[r²SCAN+U] Na2NiSiO4 (space group Pc): bulk modulus = 85 GPa
[RPA] magnesite (MgCO3) (space group R-3c), using the r²SCAN-relaxed structure (remark: Reuss's bound; only a stand-in for this quantity): bulk modulus = 113 GPa; vs observed: bulk modulus = 112 GPa (calcite type, acoustic measurement)
[r²SCAN+rVV10] C12H24Cl2CuMn2N4O8 (space group P-1): bulk modulus = 19 GPa
[SevenNet-l3i5 (machine-learned potential)] Ti4Cr3N7 (space group I4mm) (remark: not the ground state): bulk modulus = 261 GPa
[r²SCAN+U] melilite-type Sr2MnGe2O7: bulk modulus = 80 GPa
[r2SCAN] Y2RhIr (space group P4/mmm): bulk modulus = 128 GPa
[r2SCAN] Ba8GaSn2 (space group C2/m): bulk modulus = 16 GPa
[r²SCAN+rVV10] Sr3CaRh (space group C2221): bulk modulus = 18 GPa
[r2SCAN] YZnGa (space group P63/mmc): bulk modulus = 80 GPa
[PBE0] ErVO4 (space group I41/amd): bulk modulus = 146 GPa; vs observed: bulk modulus = 134 GPa (single crystal, single-crystal XRD in helium)
[r2SCAN] KBaCeSbO6 (space group F-43m): bulk modulus = 143 GPa
[PBEsol+U+D3(BJ)-ATM] VSbO5 (space group P4/nmm) (remark: doubtful: it relaxed to a cell whose proportions differ from the given one's by over 8%): bulk modulus = 67 GPa
[r2SCAN] Sr2Au4InGe3 (space group P-4m2): bulk modulus = 77 GPa
[r2SCAN] BiAlV2O8 (space group P-3m1): bulk modulus = 118 GPa
[r²SCAN+U] Fe3B7O13F (space group R3c): bulk modulus = 149 GPa
[r2SCAN] Zr2NiPd (space group Amm2): bulk modulus = 148 GPa